DFT results

Compound  Symmetry  System  expt.  Functional  Result
RbNa2Sn2Cl7  Imm2  -  -  r2SCAN+rVV10  magnitude of the Na quadrupole coupling constant 1.13 MHz; highest ν_NQR(Na) 0.613 MHz; tin electric field gradient (Vzz) -7.99 ×10²¹ V/m²; EFG asymmetry parameter η at the Sn site 0.06
Nb4VN5  P63/mmc  double counting: fixed, bands: pbesol, kelvin: 600  -  PBEsol+DMFT at 600 K with a fixed double counting, paramagnetic  DMFT bandgap Eg in the PM phase 0.0 eV; m*/m_DFT from DMFT 2.46; Sommerfeld coefficient γ per formula unit from DMFT 34.4 mJ/(mol K²); largest long-lived local moment of the paramagnet along a single axis from dynamical mean-field theory 1.46 μB; maximum DMFT instantaneous local moment √⟨m_z²⟩ 2.14 μB
Lu2ScInO  P4/mmm  -  -  r2SCAN+rVV10  electronic DOS in a window of about ±0.2 eV centered on the Fermi energy 0.666 states/eV per atom
PdF4  Fdd2  O substituting for F (1-fold site), 12.5% O  -  DFT-LDA  M_tot per cell 1 μB; largest on-site spin moment 0.541 μB
Heusler Co2TaAl  -  -  -  GGA-PBEsol  ρ_calc 10.60 g cm⁻³; E_hull (compound itself excluded from the hull) -18 meV/atom; N(EF) 0.35 per eV per atom
P63/mmc MoSe2 (0001) grown on Fd-3m C (111)  -  -  -  r2SCAN+rVV10 with HSE06 band edges  valence-band offset (MoSe2 minus C) 1.07 eV; conduction-band offset (MoSe2 minus C) -2.83 eV
BaLaF5  P4/mmm  -  -  r²SCAN  bulk modulus 85 GPa
Ba6Au3Ge  P21/m  -  -  r²SCAN  Ba 5p orbital occupancy per atom 6.0; normalized first moment of the occupied Ba 5p projected density of states about EF -14.39 eV; Au 5d orbital occupancy per atom 9.9; normalized first moment of the occupied Au 5d projected density of states about EF -4.80 eV; Ge 4s orbital occupancy per atom 1.8; normalized first moment of the occupied Ge 4s projected density of states about EF -7.23 eV
C18H18N2  P-1  -  volume = 9.76 Å³/atom (200 K, diffraction)  r2SCAN+rVV10  V/N 9.0 Å3/atom
V2Fe3Ni4  C2/m  -  -  r²SCAN  elastic tensor component C11 298 GPa; elastic tensor component C12 141 GPa; elastic tensor component C13 109 GPa; elastic tensor component C22 224 GPa; elastic tensor component C23 168 GPa; elastic tensor component C33 282 GPa
Ba4InI2Br  P2/m  -  -  HSE  calculated band gap Eg 0.00 eV
Mg3PdIn3Ge2  P-62m  -  -  r²SCAN  elastic tensor component C11 108 GPa; elastic tensor component C12 59.4 GPa; elastic tensor component C13 43.1 GPa; elastic tensor component C33 101 GPa; elastic tensor component C44 22.2 GPa
Na2Sr3NpO6  C2/m  -  -  r²SCAN  formation enthalpy -2.79 eV/atom
BaAlSiH  P3m1  at T = 600 K  -  r²SCAN  intragranular κ_lat along the a axis (grain size 100 nm) 4.0 W/(m K); lattice thermal conductivity along the b axis within a single 100 nm grain 4.0 W/(m K); c-axis lattice thermal conductivity of a single 100 nm grain 2.1 W/(m K)
CaGe2O5  P-1  at T = 300 K  -  r²SCAN  cubic anharmonic force as a percentage of the harmonic force at classical thermal displacements 14; percentage share of four-phonon interactions in the scattering of heat-conducting phonons 6; percentage of κ_lat carried by phonon coherences 7
TlPmGeS4  P21/m  -  -  r2SCAN+rVV10  average partial charge on thallium by Bader partitioning 0.70 e; average partial charge on promethium by Bader partitioning 1.98 e; average partial charge on germanium by Bader partitioning 1.39 e; average partial charge on sulfur by Bader partitioning -1.02 e